DFT results

Calculations on BaZnO2 [P3121] with r²SCAN yield an electronic permittivity behind the polarons of 3.87, a static permittivity behind the polarons of 13.6 and a mean energy of the longitudinal polar phonons of 51 meV.
Calculations on CaMgO6Te2 [#15] with r²SCAN yield a rms displacement along one axis at 298 K (Ca) of 0.103 Å, a rms displacement along one axis at 298 K (Mg) of 0.116 Å, a rms displacement along one axis at 298 K (Te) of 0.117 Å and a rms displacement along one axis at 298 K (O) of 0.136 Å.
Calculations on Si25.2Zr6.4Al3.4Ca2.6O44.9N17.4 glass with r2SCAN+rVV10 (remark: a learned potential made the glass) yield a harmonic heat capacity (100 K) of 0.214 J/(g K), a harmonic heat capacity (150 K) of 0.348 J/(g K), a harmonic heat capacity (200 K) of 0.461 J/(g K), a harmonic heat capacity (250 K) of 0.556 J/(g K), a harmonic heat capacity (300 K) of 0.633 J/(g K) and a harmonic heat capacity (400 K) of 0.747 J/(g K).
Calculations on the potassium neptunium tin chloride KNpSnCl6 [#163] with r2SCAN+rVV10 yield a nearest neighbours (Np–Cl) of 2.75 Å, a nearest neighbours (Sn–Cl) of 2.83 Å and a nearest neighbours (K–Cl) of 3.10 Å.
With r²SCAN, we obtain for the Ti-Ir-Ga compound Ti2Ir3Ga2 [#166] a plasma frequency of 3.57 eV, a rms Fermi velocity of 5.46 ×10⁵ m/s, a resistivity times mean free path of 22.0 ×10⁻¹⁶ Ω m², a lowest plasma frequency of 3.26 eV, a highest plasma frequency of 4.10 eV and a resistivity times mean free path along best axis of 17.2 ×10⁻¹⁶ Ω m².
With HSE, we obtain for the Rh-Pt-Al compound Rh5PtAl6 [#65] a theoretical band gap of 0.00 eV.
With r²SCAN, we obtain for W2FeB2 [P4/mbm] a mean Bader charge (W) of 0.84 e, a mean Bader charge (Fe) of 0.26 e and a mean Bader charge (B) of -0.97 e.
With HSE, we obtain for AsCdGePSn [#1] a lowest optical phonon at the zone centre (negative if imaginary) of 42.15 cm⁻¹.
With r2SCAN with hybrid band edges, we obtain for a-Al0.8Ba0.2O1.4 deposited on 4H-SiC (remark: a learned potential made the glass; this method failed a lab check: barrier for electrons) an electron barrier of 0.839 eV.
With r²SCAN, we obtain for the neutral nickel vacancy in Sc-Ni compound ScNi2 [#227] (Ni-rich) a unrelaxed formation energy of 2.30 eV and a change of net moment of 0.0 μB.
Calculations on a (0 1 1)-oriented surface of titanium ruthenium oxide TiRu7O16 [#71] (top layer Ru, then O and TiO2) with r²SCAN yield a work function of 5.33 eV.
With PET-OMat-S+D3(BJ) (machine-learned potential), we obtain for Cd2Sn2NAs3 [C2] a bulk modulus of 61 GPa.
With HSEsol, we obtain for Ni2SeTe2 [#2] a theoretical band gap of 0.00 eV.
With r²SCAN, we obtain for RbK5H6 [C2/m] a mean Bader charge (Rb) of 0.76 e, a mean Bader charge (K) of 0.79 e and a mean Bader charge (H) of -0.78 e.
With r²SCAN, we obtain for the barium tantalum phosphide BaTaP2 [#166] (remark: without LO-TO splitting) a top optical phonon of 358 cm⁻¹.
With r²SCAN, we obtain for the magnesium arsenide MgAs4 [#92] a volume of 23.5 Å³ per atom. When it is measured, the volume is 22.91 Å³/atom (diffraction).
With r2SCAN+rVV10 shifted to the HSE06 gap, we obtain for the rubidium magnesium gold sulfide RbMgAuS2 [#67] a refractive index at 589 nm (along a) of 2.33, a refractive index at 589 nm (along b) of 2.23 and a refractive index at 589 nm (along c) of 2.34.
Calculations on the cobalt zinc silicide Co2Zn2Si [#164] with HSE yield a lowest optical phonon at the zone centre (negative if imaginary) of 146.7 cm⁻¹.
Calculations on the barium aluminum nitride Ba6Al5N [#167] with r²SCAN (remark: metallic, and in good metals electrons carry most of the heat) yield a bulk over shear modulus of 1.70, a longitudinal sound speed of 3.56 km/s, a transverse sound speed of 2.04 km/s, a mean sound speed of 2.27 km/s, a Debye temperature of 209 K and a minimum lattice thermal conductivity of 0.41 W/(m K).
With r2SCAN+rVV10, we obtain for moctezumite (O8PbTe2U) a mean electron mass of 27.00 electron masses.
Calculations on the Mg-Mn-Au compound MgMn2Au8 [#12] with r²SCAN yield a quadrupole coupling size (Mn) of 5.64 MHz and a highest NQR line (Mn) of 1.53 MHz.
With LAK, we obtain for CH7N7O4 [#7] (at 4 GPa) (remark: doubtful) a hole mass (harmonic mean over directions) of 4.843 m_e.
Calculations on a (1 1 1)-oriented surface of Co-Ni compound Co5Ni2 [#12] with r²SCAN yield a surface energy of 2.61 J/m².
With r²SCAN, we obtain for the Hf-Nb-Zn compound HfNbZn4 [#216] an electrons per atom (filled shells, Hf 5d) of 3.6, a band centre from the Fermi level (filled shells, Hf 5d) of -1.87 eV, an electrons per atom (filled shells, Nb 4d) of 4.8, a band centre from the Fermi level (filled shells, Nb 4d) of -1.62 eV, an electrons per atom (filled shells, Zn 3d) of 9.9 and a band centre from the Fermi level (filled shells, Zn 3d) of -7.46 eV.